## PdBr2 (P21/c)
Boltzmann equation in r²SCAN+rVV10 results
off-diagonal share of the lattice thermal conductivity at room temperature from r2SCAN Boltzmann transport: 4.56 %
r2SCAN Boltzmann-transport lattice thermal conductivity anisotropy (highest/lowest direction) at room temperature: 2.12
lattice thermal conductivity along the least conductive direction at room temperature (BTE, r2SCAN): 0.93 W/(m·K)
mean ratio of phonon line width to phonon frequency at room temperature (DFT-BTE, r2SCAN): 1.47 %
lattice thermal conductivity (κxx + κyy + κzz)/3 at room temperature (r2SCAN, BTE): 1.42 W/(m·K)

## In2Ga3O6N (Imm2)
Boltzmann equation in r²SCAN results
off-diagonal share of the lattice thermal conductivity at room temperature from r2SCAN Boltzmann transport: 1.08 %
r2SCAN Boltzmann-transport lattice thermal conductivity anisotropy (highest/lowest direction) at room temperature: 5.30
lattice thermal conductivity along the least conductive direction at room temperature (BTE, r2SCAN): 6.77 W/(m·K)
mean ratio of phonon line width to phonon frequency at room temperature (DFT-BTE, r2SCAN): 1.00 %
isotropic average of the lattice thermal conductivity at room temperature at the r2SCAN level: 19.5 W/(m·K)

## MgZnO2 (P3m1)
Boltzmann equation in r²SCAN results
off-diagonal share of the lattice thermal conductivity at room temperature from r2SCAN Boltzmann transport: 0.24 %
r2SCAN Boltzmann-transport lattice thermal conductivity anisotropy (highest/lowest direction) at room temperature: 1.42
lattice thermal conductivity along the least conductive direction at room temperature (BTE, r2SCAN): 36.09 W/(m·K)
mean ratio of phonon line width to phonon frequency at room temperature (DFT-BTE, r2SCAN): 0.86 %
lattice thermal conductivity (κxx + κyy + κzz)/3 at room temperature (r2SCAN, BTE): 46.25 W/(m·K)
r2SCAN orientationally averaged lattice thermal conductivity κ_lat for 20 nm grains at room temperature: 12.34 W/(m·K)

## BaMg2O3 (Immm)
Boltzmann equation in r²SCAN results
off-diagonal share of the lattice thermal conductivity at room temperature from r2SCAN Boltzmann transport: 4.04 %
r2SCAN Boltzmann-transport lattice thermal conductivity anisotropy (highest/lowest direction) at room temperature: 1.41
lattice thermal conductivity along the least conductive direction at room temperature (BTE, r2SCAN): 7.92 W/(m·K)
mean ratio of phonon line width to phonon frequency at room temperature (DFT-BTE, r2SCAN): 1.84 %
isotropic average of the lattice thermal conductivity at room temperature at the r2SCAN level: 9.57 W/(m·K)

## ScSbO4 (P2/c)
Boltzmann equation in r²SCAN results
off-diagonal share of the lattice thermal conductivity at room temperature from r2SCAN Boltzmann transport: 2.00 %
r2SCAN Boltzmann-transport lattice thermal conductivity anisotropy (highest/lowest direction) at room temperature: 1.24
lattice thermal conductivity along the least conductive direction at room temperature (BTE, r2SCAN): 14.57 W/(m·K)
mean ratio of phonon line width to phonon frequency at room temperature (DFT-BTE, r2SCAN): 1.00 %
lattice thermal conductivity (κxx + κyy + κzz)/3 at room temperature (r2SCAN, BTE): 15.87 W/(m·K)

## ordered Ga0.5Al0.5Sb (R3m)
Boltzmann equation in r²SCAN+rVV10 results
off-diagonal share of the lattice thermal conductivity at room temperature from r2SCAN Boltzmann transport: 0.13 %
r2SCAN Boltzmann-transport lattice thermal conductivity anisotropy (highest/lowest direction) at room temperature: 1.08
lattice thermal conductivity along the least conductive direction at room temperature (BTE, r2SCAN): 38.12 W/(m·K)
mean ratio of phonon line width to phonon frequency at room temperature (DFT-BTE, r2SCAN): 0.39 %
average κ_lat (r2SCAN+vdW, 300 K): 40.16 W/(m·K)

## Zn2InPN4 (Pmn21)
Boltzmann equation in r²SCAN results
off-diagonal share of the lattice thermal conductivity at room temperature from r2SCAN Boltzmann transport: 0.53 %
r2SCAN Boltzmann-transport lattice thermal conductivity anisotropy (highest/lowest direction) at room temperature: 1.33
lattice thermal conductivity along the least conductive direction at room temperature (BTE, r2SCAN): 23.62 W/(m·K)
mean phonon Γ/ω (r2SCAN, 300 K): 0.9 %
isotropic average of the lattice thermal conductivity at room temperature at the r2SCAN level: 28.81 W/(m·K)

## stannic sulfide (Fd-3m)
Boltzmann equation in r²SCAN results
off-diagonal share of the lattice thermal conductivity at room temperature from r2SCAN Boltzmann transport: 5.00 %
r2SCAN Boltzmann-transport lattice thermal conductivity anisotropy (highest/lowest direction) at room temperature: 1.00
lattice thermal conductivity along the least conductive direction at room temperature (BTE, r2SCAN): 6.50 W/(m·K)
mean ratio of phonon line width to phonon frequency at room temperature (DFT-BTE, r2SCAN): 1.90 %
lattice thermal conductivity (κxx + κyy + κzz)/3 at room temperature (r2SCAN, BTE): 6.50 W/(m·K)
lab value: SnS2 (P-3m1): thermal conductivity 3.45 W/(m K) (nanostructure, 16 nm, in the basal plane, 295 K, microfabricated thermoelectric measurement platform)

## PbLa3O6 (R-3)
Boltzmann equation in r²SCAN results
off-diagonal share of the lattice thermal conductivity at room temperature from r2SCAN Boltzmann transport: 17.75 %
r2SCAN Boltzmann-transport lattice thermal conductivity anisotropy (highest/lowest direction) at room temperature: 1.04
lowest directional κL at room temperature (r2SCAN): 2.36 W/(m·K)
mean ratio of phonon line width to phonon frequency at room temperature (DFT-BTE, r2SCAN): 3.73 %
lattice thermal conductivity (κxx + κyy + κzz)/3 at room temperature (r2SCAN, BTE): 2.38 W/(m·K)

## Li2MgSiS4 (Pmn21)
Boltzmann equation in r²SCAN+rVV10 results
off-diagonal share of the lattice thermal conductivity at room temperature from r2SCAN Boltzmann transport: 1.54 %
r2SCAN Boltzmann-transport lattice thermal conductivity anisotropy (highest/lowest direction) at room temperature: 1.85
lattice thermal conductivity along the least conductive direction at room temperature (BTE, r2SCAN): 6.34 W/(m·K)
mean ratio of phonon line width to phonon frequency at room temperature (DFT-BTE, r2SCAN): 0.97 %
lattice thermal conductivity (κxx + κyy + κzz)/3 at room temperature (r2SCAN, BTE): 9.90 W/(m·K)

## Cu2MgGeSe4 (I-42m)
Boltzmann equation in r²SCAN results
off-diagonal share of the lattice thermal conductivity at room temperature from r2SCAN Boltzmann transport: 2.40 %
r2SCAN Boltzmann-transport lattice thermal conductivity anisotropy (highest/lowest direction) at room temperature: 1.16
lattice thermal conductivity along the least conductive direction at room temperature (BTE, r2SCAN): 4.36 W/(m·K)
mean ratio of phonon line width to phonon frequency at room temperature (DFT-BTE, r2SCAN): 2.27 %
lattice thermal conductivity (κxx + κyy + κzz)/3 at room temperature (r2SCAN, BTE): 4.84 W/(m·K)

## Ca5Sb2Te2 (Cmce)
Boltzmann equation in r²SCAN+rVV10 results
off-diagonal share of the lattice thermal conductivity at room temperature from r2SCAN Boltzmann transport: 17.19 %
r2SCAN Boltzmann-transport lattice thermal conductivity anisotropy (highest/lowest direction) at room temperature: 1.24
lattice thermal conductivity along the least conductive direction at room temperature (BTE, r2SCAN): 0.95 W/(m·K)
mean ratio of phonon line width to phonon frequency at room temperature (DFT-BTE, r2SCAN): 2.92 %
lattice thermal conductivity (κxx + κyy + κzz)/3 at room temperature (r2SCAN, BTE): 1.09 W/(m·K)

## Cu2InAlSe2S2 (P1)
Boltzmann equation in r²SCAN+rVV10 results
off-diagonal share of the lattice thermal conductivity at room temperature from r2SCAN Boltzmann transport: 1.56 %
r2SCAN Boltzmann-transport lattice thermal conductivity anisotropy (highest/lowest direction) at room temperature: 1.07
lattice thermal conductivity along the least conductive direction at room temperature (BTE, r2SCAN): 5.22 W/(m·K)
mean ratio of phonon line width to phonon frequency at room temperature (DFT-BTE, r2SCAN): 2.61 %
lattice thermal conductivity (κxx + κyy + κzz)/3 at room temperature (r2SCAN, BTE): 5.38 W/(m·K)